- GaGeSiP (space group R3m): HSE06 (remark: without LO-TO splitting) highest phonon wavenumber at q = 0 (without LO–TO splitting) 479 1/cm
- NaBaLaCl₆ (space group P3): r²SCAN+rVV10 (remark: without LO-TO splitting) highest phonon wavenumber at q = 0 (without LO–TO splitting) 235 1/cm
- L12 Pd₃Sn (space group Pm3̄m): PET-OMAD-S (machine-learned potential) (remark: without LO-TO splitting) highest phonon wavenumber at q = 0 (without LO–TO splitting) 203 1/cm
- alpha-Ti (space group P6₃/mmc): PBEsol (remark: without LO-TO splitting) highest phonon wavenumber at q = 0 (without LO–TO splitting) 193 1/cm
- rocksalt TaC, at 8 GPa: LDA (remark: without LO-TO splitting) highest phonon wavenumber at q = 0 (without LO–TO splitting) 592 1/cm
- Hf₄CN₂ (space group I4/mmm): PBEsol (remark: without LO-TO splitting) highest phonon wavenumber at q = 0 (without LO–TO splitting) 655 1/cm
- Zn₂P₂S₆ (space group C2/m): r²SCAN+D4 (remark: without LO-TO splitting) highest phonon wavenumber at q = 0 (without LO–TO splitting) 567 1/cm; vs lab value: highest zone-centre phonon = 578 cm⁻¹ (at room temperature, by Raman spectroscopy, on a single crystal)
- CsCl-type CsBr (space group Pm-3m): LDA (remark: without LO-TO splitting) highest phonon wavenumber at q = 0 (without LO–TO splitting) 82 1/cm; vs lab value: highest zone-centre phonon = 76.39 cm⁻¹ (measured phonon dispersion)
- RbSbTe₂ (space group R3̄m): r²SCAN+rVV10 (remark: without LO-TO splitting) highest phonon wavenumber at q = 0 (without LO–TO splitting) 156 1/cm
- B2 TiRu (space group Pm-3m), -1.6% biaxial strain in the (110) plane: r²SCAN (remark: without LO-TO splitting) highest phonon wavenumber at q = 0 (without LO–TO splitting) 246 1/cm
- BeZnSeTe (space group P3m1): LDA (remark: without LO-TO splitting) highest phonon wavenumber at q = 0 (without LO–TO splitting) 523 1/cm
- PdAgSn2 (space group P-3m1): PET-OMat-S (machine-learned potential) (remark: without LO-TO splitting) highest phonon wavenumber at q = 0 (without LO–TO splitting) 169 1/cm
- SiP₂O₇ (space group P6₃/m), +1.5% biaxial strain in the (0001) plane: SevenNet-0 (machine-learned potential) (remark: without LO-TO splitting) highest phonon wavenumber at q = 0 (without LO–TO splitting) 1203 1/cm; vs lab value: unstrained SiP2O7 (cubic, Pa-3): highest zone-centre phonon = 1234 cm⁻¹ (polycrystal, Ag mode, Raman spectroscopy)
- ZrPtGe (space group F4̄3m): LDA (remark: without LO-TO splitting) highest phonon wavenumber at q = 0 (without LO–TO splitting) 216 1/cm
- K3Ba3AsP2 (space group P-62m): r²SCAN (remark: without LO-TO splitting) highest phonon wavenumber at q = 0 (without LO–TO splitting) 203 1/cm
- NiCu₂In (space group F4̄3m): MACE-MPA-0 (machine-learned potential) (remark: without LO-TO splitting) highest phonon wavenumber at q = 0 (without LO–TO splitting) 195 1/cm
- ZnTe (space group F4̄3m), +0.8% biaxial strain in the (001) plane: PBEsol (remark: without LO-TO splitting) highest phonon wavenumber at q = 0 (without LO–TO splitting) 184 1/cm; vs lab value: unstrained ZnTe (zinc blende, F-43m): highest zone-centre phonon = 177 cm⁻¹ (single crystal, 300 K, off-resonance Raman)
- Ba₂N (space group R3̄m), +1% biaxial strain in the (0001) plane: SevenNet-l3i5 (machine-learned potential) (remark: without LO-TO splitting) highest phonon wavenumber at q = 0 (without LO–TO splitting) 195 1/cm
- Cd₂HgS₂Se (space group I4̄m2): PBEsol (remark: without LO-TO splitting) highest phonon wavenumber at q = 0 (without LO–TO splitting) 274 1/cm
- zincblende AlAs, -2% uniaxial strain along [111]: PBEsol (remark: without LO-TO splitting) highest phonon wavenumber at q = 0 (without LO–TO splitting) 361 1/cm; vs lab value: unstrained AlAs (zinc blende, F-43m): highest zone-centre phonon = 363 cm⁻¹ (Raman)
- PbHgP2Se6 (space group P-1): r²SCAN (remark: without LO-TO splitting) highest phonon wavenumber at q = 0 (without LO–TO splitting) 477 1/cm
- Na₂MoO₄ (space group Fd3̄m): AM05 (remark: without LO-TO splitting) highest phonon wavenumber at q = 0 (without LO–TO splitting) 892 1/cm; vs lab value: highest zone-centre phonon = 888 cm⁻¹ (cubic spinel, powder, 300 K, Raman spectroscopy)
- Ag₂PdCl₄ (space group P4/mmm): r²SCAN (remark: without LO-TO splitting) highest phonon wavenumber at q = 0 (without LO–TO splitting) 336 1/cm
- Zn(SeCN)₂ (space group P2₁2₁2₁): r²SCAN (remark: without LO-TO splitting) highest phonon wavenumber at q = 0 (without LO–TO splitting) 2203 1/cm